BiSbTeSe₂ [No. 160] (lattice parameters and atomic positions from r2SCAN+rVV10) was studied in r²SCAN+rVV10 with independent particles and HSE06's gap, where absorption reaches 1 per μm, where its calculated optical gap equals 0.92 eV. Experimentally, BiSbTeSe2 (tetradymite solid solution, R-3m) has a band gap of 0.3 eV (77 K, scanning tunneling spectroscopy).

Within r²SCAN+rVV10, P21/c SrNb2O6(010) on Fd-3m C(110) is found to have a shortest nearest-neighbour distance across the interface of 1.39 Å.